First-principles data

(11$\bar{2}$0)-oriented ordered KHgAs$_{0.5}$Sb$_{0.5}$ surface (space group P3m1), 9.3 Å thin film; HSE06 (remark: doubtful: it includes the strain energy of another functional's geometry); surface formation energy: 0.27 J m⁻²
ordered Hf$_{0.2}$Zr$_{0.8}$N (space group I4/m); r2SCAN (remark: metallic, and in good metals electrons carry most of the heat); B/G: 1.70; longitudinal sound velocity: 7.48 km s⁻¹; transverse speed of sound: 4.29 km s⁻¹; mean acoustic wave velocity: 4.77 km s⁻¹; Debye temperature: 620 K; minimum lattice thermal conductivity κ$_{min}$: 1.7 W/m·K
AuK$_{5}$Br$_{4}$ (space group C2/m); r2SCAN+rVV10; effective mass of electrons along the crystallographic b axis: 0.33 m_0; electron effective mass at 15° from the normal to the bc plane: 23 m_0; electron effective mass at 15° from the c axis: 44 m_0
(C$_{12}$H$_{14}$N$_{2}$)Cl$_{2}$ (space group P$\bar{1}$); r2SCAN+rVV10; volume: 9.7 A^3/atom [experiment: volume 10.29 Å³/atom (173 K, diffraction)]
melt-quenched amorphous Al$_{20.6}$Hf$_{16.2}$O$_{63.2}$; r2SCAN+rVV10 (remark: a learned potential made the glass); site-averaged Al Born charge: 2.94 e; site-averaged Hf Born charge: 4.69 e; site-averaged O Born charge: -2.16 e
rhombohedral Ni$_{3}$C(01$\bar{1}$2) on a rhombohedral AlF$_{3}$(11$\bar{2}$0) substrate; r2SCAN+rVV10; shortest interfacial contact distance: 1.98 Å; potential step due to the interface dipole: -1.41 eV
PtMnAs (space group F$\bar{4}$3m); r2SCAN, for the best-conducting or the mean polarisation (remark: above a zero of ε1 at 1.46 eV that is too damped to count); lowest plasmon resonance energy (max-conductivity or avg. polarization): 14.67 eV
As in place of Si at the interface of TiSi(111) on Si(001), 1.12×10¹⁴ per cm²; r2SCAN (remark: an idealized interface; this method failed its lab check); Schottky barrier height for electrons: 0.37 eV; p-type Schottky barrier height: 0.41 eV